Computed values

ZnIBr (No. 12)
functional: r2SCAN meta-GGA
V/N: 37.7 Å3/atom

AuEuBaAs (No. 216)
functional: DFT (PBE)
V/N: 29.2 Å3/atom

beta-tin Si (I41/amd)
functional: DFT (PBEsol)
V/N: 15.0 Å3/atom
measured: Si (Fd-3m): volume 20.02 Å³/atom (298 K, diffraction)

AlZn3CuTe5 (No. 20)
functional: r2SCAN meta-GGA
V/N: 28.1 Å3/atom

InGeAsO6 (No. 149)
functional: r2SCAN meta-GGA
V/N: 10.5 Å3/atom

PbCaS2 (No. 123)
functional: DFT (PBEsol)
V/N: 24.2 Å3/atom

MgPdF6 (R-3)
functional: r2SCAN meta-GGA
V/N: 12.0 Å3/atom
measured: volume 12.06 Å³/atom (diffraction)

Al2SbAs (No. 115)
functional: PET-OMAD-S (machine-learned potential)
V/N: 25.9 Å3/atom

MoP2 (No. 194)
functional: r2SCAN meta-GGA
V/N: 16.5 Å3/atom

LiBBr4 (No. 63)
functional: rev-vdW-DF2
V/N: 24.7 Å3/atom

zinc-blende AlAs, biaxial ε∥ = -0.75%, (001) plane
functional: DFT (PBEsol)
V/N: 22.7 Å3/atom
measured: unstrained AlAs (F-43m): volume 22.67 Å³/atom (diffraction)

GaMoGe2 (No. 136)
functional: r2SCAN meta-GGA
V/N: 18.9 Å3/atom

HfSi2 (Fddd)
functional: DFT (PBE)
V/N: 16.3 Å3/atom
measured: HfSi2 (Cmcm): volume 16.23 Å³/atom (diffraction)

Dy2MgO2Cl4 (R-3m)
functional: r2SCAN+rVV10
V/N: 20.2 Å3/atom

U2CaTeO10 (No. 1)
functional: r2SCAN meta-GGA
V/N: 15.4 Å3/atom

Ti3W2NiSi3 (Amm2)
functional: r2SCAN meta-GGA
V/N: 14.3 Å3/atom

AcScS3 (Pnma)
functional: r2SCAN meta-GGA
V/N: 22.9 Å3/atom

MoV2O6F4 (No. 4)
functional: r2SCAN+rVV10
V/N: 12.5 Å3/atom

MoCs2Se4 (No. 62)
functional: r2SCAN+rVV10
V/N: 35.8 Å3/atom

Rb4RhO5 (I4)
functional: r2SCAN meta-GGA
V/N: 21.4 Å3/atom

CdAs2O6 (No. 162), ε_[0001] = +2.25%, uniaxial
functional: DFT (PBEsol)
V/N: 11.4 Å3/atom
measured: unstrained CdAs2O6 (P-31m): volume 10.91 Å³/atom (293 K, diffraction)

half-Heusler NiTiGe
functional: DFT (PBEsol)
V/N: 14.6 Å3/atom

YTe (P63/mmc)
functional: DFT (PBE)
V/N: 29.7 Å3/atom
measured: YTe (Fm-3m): volume 28.57 Å³/atom (diffraction)

LuSeF (No. 139)
functional: r2SCAN meta-GGA
V/N: 23.7 Å3/atom

Hf2Rb2O5 (No. 123)
functional: DFT (PBEsol)
V/N: 16.1 Å3/atom

IrZr2 (No. 140)
functional: DFT-LDA
V/N: 19.2 Å3/atom

CrTlO2 (No. 11)
functional: r2SCAN+rVV10
V/N: 15.7 Å3/atom

delta-Ni2Al3 (No. 164), ε_[0001] = +2%, uniaxial
functional: DFT (PBEsol)
V/N: 13.7 Å3/atom

pyrite-type MgTe2
functional: DFT (PBE)
V/N: 29.9 Å3/atom
measured: volume 28.89 Å³/atom (diffraction)

InKF4 (No. 36)
functional: r2SCAN meta-GGA
V/N: 17.3 Å3/atom

MoWS4 (No. 8)
functional: PBE+D3(BJ)
V/N: 17.3 Å3/atom

SiGe5C4 (No. 8)
functional: PET-OMAD-S (machine-learned potential)
V/N: 13.4 Å3/atom